Simulation summary

- NaFe(TeO3)2 [P21/c]: r2SCAN formation energy per atom -1.4 eV atom⁻¹
- Ag7Tl3Te4 [Pm]: PBE density 8.29 g/cm^3, cohesive energy E_c 2.46 eV atom⁻¹, density of states at the Fermi level 0.04 per eV per atom
- HfHgTl2S4 [I-42m]: r2SCAN+rVV10 density 7.55 g/cm^3, energy above the lowest-energy combination of other phases 101 meV per atom, cohesive energy E_c 3.89 eV atom⁻¹
- rhombohedral KNbO3 [R3m], -0.5% uniaxial strain along [0001]: PBEsol a-axis length 5.663 Å, cell parameter along the c axis 6.911 Å, density 4.672 g/cm^3, mean NN distance 2.073 Å, shortest Nb–neighbor distance in the first coordination shell 1.904 Å, maximum first-shell bond length around niobium 2.105 Å [expt.: unstrained KNbO3 (Amm2): density = 4.59 g/cm³ (298 K)]
- antiperovskite PbSc3B, (110) surface: r2SCAN+rVV10 surface formation energy 1.8 J/m²
- Ga2RuLi [Fm-3m]: r2SCAN formation energy per atom -0.4 eV atom⁻¹
- SrGe4 [I4/mmm]: MACE-MPA-0 (machine-learned potential) elastic modulus C44 9.70 GPa, ν_H 0.414, polycrystalline P-wave velocity 3.391 km/s, polycrystalline transverse sound velocity 1.296 km/s, Debye characteristic temperature from elastic data 153.1 K
- rock-salt CsH [Fm-3m]: LDA ν_H 0.228, polycrystalline P-wave velocity 2.399 km/s, polycrystalline transverse sound velocity 1.424 km/s, Debye characteristic temperature from elastic data 154.3 K
- 3C-silicon carbide [F-43m], 5 GPa: PBE calculated band-gap energy 1.4 eV [expt.: SiC (F-43m) at ambient pressure: band gap = 2.3 eV]
- SnBaO2 [P4mm]: LDA lowest optical-branch frequency at the BZ center (negative for an imaginary mode) 132.8 1/cm
- MgGaAlH8 [P2]: r2SCAN+rVV10 density 1.97 g/cm^3, energy above the lowest-energy combination of other phases 66 meV per atom, cohesive energy E_c 2.52 eV atom⁻¹
- Mn3GeS4 [I4/mmm]: r2SCAN+rVV10 largest atomic magnetic moment 4.30 μ_B, volume magnetization μ_0M 0.00 T, ferromagnetic stabilization energy relative to the lowest competing magnetic order -102 meV per magnetic atom
- ordered Mg0.5Cd0.5P4 [P-1]: HSE06 calculated smallest direct gap 1.21 eV
- AuSrSi3 [I4mm]: r2SCAN density 6.31 g/cm^3, cohesive energy E_c 4.22 eV atom⁻¹, density of states at the Fermi level 0.24 per eV per atom
- Bi2OS2 [P4/nmm], isolated sheet, number of layers: 1: LDA cleaving energy 0.6 J/m²
- AlNb2Ti2C3 MAX phase: r2SCAN density 5.69 g/cm^3, cohesive energy E_c 6.84 eV atom⁻¹, density of states at the Fermi level 0.63 per eV per atom
- ZnBeCl4 [I-4]: PBE density 2.35 g/cm^3, energy above the lowest-energy combination of other phases 10 meV per atom, cohesive energy E_c 3.08 eV atom⁻¹
- CaHf2N3 [P63/mmc], wavelength: 633, thickness: 10: PBEsol, for the best-conducting or the mean polarisation E_pl of the lowest plasmon mode (best-conducting or average polarization) 1.81 eV
- Pt3Ni2Ca [P6/mmm]: r2SCAN largest atomic magnetic moment 0.50 μ_B, volume magnetization μ_0M 0.00 T, unsigned degree of spin polarisation at E_F 0.0 %, ferromagnetic stabilization energy relative to the lowest competing magnetic order -13 meV per magnetic atom
- Tl2BaHgF6 [R-3]: r2SCANh calculated smallest direct gap 4.42 eV, density 6.95 g/cm^3
- beryllium silicate (Be2SiO4) [Pmn21]: HSE06 cell volume per atom 9 Å³ per atom [expt.: Be2SiO4 (R-3): volume = 8.82 Å³/atom (diffraction)]
- rock salt zinc sulfide [Fm-3m]: PBE ΔE relative to the ZB phase 316.4 meV per atom
- PbSc2Te [P-6m2], wavelength: 633, thickness: 10: r2SCAN+rVV10 C* value in CIELAB colour space 7, integrated solar absorptance A_sol of an optically flat surface 57 %, light transmittance τ_v of a layer of thickness 10 nm under daylight illumination 31 %, width of the spectral range with hyperbolic behavior 0.00 eV, reflectance difference between polarizations at 633 nm 11 points
- hcp magnesium, under biaxial strain of +1.5% in the (0001) plane: EAM (force field) lowest optical-branch frequency at the BZ center (negative for an imaginary mode) 115.7 1/cm
- RhPb2F7 [P21/c]: r2SCAN optical dielectric constant 3.40, frequency of the softest optical mode at the Brillouin-zone center 36 1/cm, highest zone-centre phonon wavenumber with the longitudinal-optical (LO) correction 551 1/cm, reciprocal effective permittivity for polarons (1/ε∞ − 1/ε0) 0.241
- 3R-NbS2 [R3m], sheet, 1 layer: rev-vdW-DF2 cleaving energy 0.4 J/m²
- TmHg [Pm-3m]: PBEsol, quasi-harmonic to first order PBEsol coefficient of linear thermal expansion (CLTE) at 300 K, averaged over the three axes 12.8 10⁻⁶/K, DFT-PBEsol average linear TEC in the range 300–1000 K 12.7 10⁻⁶/K, PBEsol Grüneisen parameter γ at 300 K 1.70
- Ti2CoTlO6 [P-31m]: r2SCAN net magnetization 0.0 Bohr magnetons per atom
- wurtzite AlN [P63mc], -1% biaxial strain in the (0001) plane: PBEsol a-axis length 3.084 Å, cell parameter along the c axis 5.018 Å, density 3.294 g/cm^3, mean NN distance 1.881 Å, shortest N–neighbor distance in the first coordination shell 1.881 Å, maximum first-shell bond length around nitrogen 1.901 Å [expt.: unstrained AlN (2H, P63mc): density = 3.26 g/cm³; unstrained AlN (wurtzite, P63mc): a = 3.112 Å (300 K)]
- ordered Cs0.5Na0.5Hg2 [P6/mmm]: r2SCAN calculated band-gap energy 0.0 eV
- InCu2Au [P3m1]: r2SCAN formation energy per atom 0.1 eV atom⁻¹
- GaHg2Te3I [P1]: r2SCAN+rVV10 density 6.81 g/cm^3, cohesive energy E_c 2.22 eV atom⁻¹